Calculated properties

Crystal, Symmetry, Method, Remark, Result, observed
α-neodymium metaborate, -, r²SCAN, 4f levels left out, calculated logarithmic volume derivative of the minimum direct bandgap -5.88 eV; bulk modulus of elasticity 127 GPa, -
orthorhombic Y(NH3)(BH4)3 (monoammine yttrium borohydride), "Cmc21, #36", r²SCAN+rVV10, -, calculated logarithmic volume derivative of the minimum direct bandgap 1.04 eV; bulk modulus of elasticity 13.3 GPa, -
orthorhombic SrV2O6 (strontium metavanadate), "Pnma, #62", r²SCAN, -, calculated logarithmic volume derivative of the minimum direct bandgap 0.76 eV; bulk modulus of elasticity 77.7 GPa, -
orthorhombic Ge2S3, "Pnma, #62", r²SCAN+rVV10, -, calculated logarithmic volume derivative of the minimum direct bandgap 1.54 eV; bulk modulus of elasticity 24.5 GPa, -
alpha-tin monosulfide, "Pnma, #62", r²SCAN+rVV10, -, calculated logarithmic volume derivative of the minimum direct bandgap 2.61 eV; bulk modulus of elasticity 29.2 GPa, bulk modulus 36.6 GPa (synchrotron powder XRD under pressure)
triclinic BaAg(SO4)2, "P-1, #2", r²SCAN, -, calculated logarithmic volume derivative of the minimum direct bandgap 0.49 eV; logarithmic volume derivative of the magnetic moment -0.03; bulk modulus of elasticity 48.1 GPa, -